DFT results

C17H11N5O2 (space group P-1) by HSE06 => calculated bandgap energy 2.24 eV
intermetallic Ta$_{6}$PtAg (space group Pm-3, #200) by optB88-vdW => calculated bandgap energy 0.00 eV
strontium plumbate (space group I4/mcm, #140), keeping the SrRuO$_{3}$ lattice by HSE06 => calculated bandgap energy 2.02 eV [observed: unstrained SrPbO3 (Pnma): band gap 1.76 eV (optical)]
yttrium platinum selenide Y$_{2}$PtSe (space group R3m, #160) by HSE06 => calculated bandgap energy 0.00 eV
CsRbS$_{2}$SeSi (space group C2/m, #12) by r2SCAN+rVV10 => calculated bandgap energy 3.00 eV
At$_{2}$HfO$_{7}$ (space group Cmcm, #63) by HSE06 => calculated bandgap energy 4.00 eV
LaMoN3 (space group Pmc21), +1.6% uniaxial strain along [010], other dimensions held by DD-RSH-CAM+SOC => calculated bandgap energy 1.67 eV
In4TeSeS2 (space group P1), Cm order with 60% unlike pairs by rev-vdW-DF2 => calculated bandgap energy 0.32 eV
lawrencite (FeCl2) (space group R-3m) by r2SCAN+rVV10 => calculated bandgap energy 0.77 eV
barium gadolinium uranium oxide Ba$_{2}$GdUO$_{6}$ (space group C2/m, #12) by HSE06 => calculated bandgap energy 3.85 eV
intermetallic Mg$_{8}$Ir$_{2}$In (space group Cm, #8) by r2SCAN => calculated bandgap energy 0.00 eV
quadruple perovskite CdCu$_{3}$Fe$_{4}$O$_{12}$ by HSE06 => calculated bandgap energy 0.00 eV
Ge$_{2}$N$_{3}$Na (space group Cmc2$_{1}$, #36) by HSE06 => calculated bandgap energy 4.01 eV
intermetallic ZrPdGa (space group P6$_{3}$/mmc, #194) by OFR2 => calculated bandgap energy 0.00 eV
ordered AgGa$_{0.5}$Al$_{0.5}$Te$_{2}$ (space group I-4, #82) by r2SCAN+rVV10 => calculated bandgap energy 1.19 eV
ISeTb (space group Pmmn, #59) by HSE06 (remark: 4f levels left out) => calculated bandgap energy 3.00 eV
LaSeS (space group P21/c) by HSE06 => calculated bandgap energy 0.32 eV
Mn$_{5}$O$_{14}$Si$_{4}$ (space group P-1, #2) by HSE06 => calculated bandgap energy 2.24 eV
strontium bismuth phosphide Sr$_{3}$BiP (space group P2$_{1}$/c, #14) by HSE06 => calculated bandgap energy 0.94 eV
GeSb$_{2}$Ti$_{5}$ (space group I4/mcm, #140), (101) facet, 9.2 Å thick film by HSE06 => calculated bandgap energy 0.00 eV
C$_{4}$H$_{3}$N$_{3}$ (space group Pc, #7) by PBEsol+D3(BJ) => calculated bandgap energy 4.35 eV
copper zinc aluminum telluride CuZn$_{2}$AlTe$_{4}$ (space group I-42m, #121) by HSE06 => calculated bandgap energy 2.26 eV
Al$_{2}$SiTe (space group I-42d, #122) by HSE06 => calculated bandgap energy 1.58 eV
lanthanum titanium oxynitride (space group Imma, #74) by HSE06 => calculated bandgap energy 2.06 eV